rhombohedral iron monoaluminide (R-3m, no. 166) by DFT (r2SCAN) → atomic volume 13.2 Å³/atom; vs measured: FeAl (Pm-3m): volume = 12.32 Å³/atom (diffraction)
triclinic C17H22B10 (P-1, no. 2), at 1 GPa by HSE06+D3 → atomic volume 8.5 Å³/atom; vs measured: C17H22B10 (P-1) at ambient pressure: volume = 9.63 Å³/atom (293 K, diffraction)
MnPuO4(OH)2 (Cm) by r2SCAN+U → atomic volume 11.3 Å³/atom
Ba2CaRuSb3 (P1) by DFT (r2SCAN) → atomic volume 33.1 Å³/atom
cubic K2SrSi4 (P213, no. 198) by DFT (r2SCAN) → atomic volume 29.7 Å³/atom
orthorhombic Na2EuF6 (Amm2, no. 38) by DFT (r2SCAN) → atomic volume 12.2 Å³/atom
hexagonal Zr5Sn3 (P63/mcm, no. 193) by DFT (r2SCAN) → atomic volume 22.8 Å³/atom
orthorhombic CeSCl (Pbca, no. 61) by HSE06+D3 → atomic volume 26.1 Å³/atom
orthorhombic indium monosulfide by r2SCAN+rVV10 → atomic volume 23.7 Å³/atom; vs measured: volume = 23.29 Å³/atom (diffraction)
monoclinic Ba3Sb2(PO4)4 (C2/c, no. 15) by DFT (r2SCAN) → atomic volume 15.0 Å³/atom
rhombohedral Tl2HgPaI6 (R3, no. 146) by r2SCAN+rVV10 → atomic volume 47.3 Å³/atom
orthorhombic CrPd3Au2 (Cmmm, no. 65) by DFT (r2SCAN) → atomic volume 15.7 Å³/atom
monoclinic AlBiO2 (C2/m, no. 12) by MACE-MPA-0 (machine-learned potential) → atomic volume 14.1 Å³/atom
orthorhombic Th5Al6 (Cmmm, no. 65) by DFT (r2SCAN) → atomic volume 26.1 Å³/atom
CsCuNiF5 (Imma) by r2SCAN+U → atomic volume 15.5 Å³/atom
RbKLi2Se2 (P4mm) by DFT (r2SCAN) → atomic volume 25.5 Å³/atom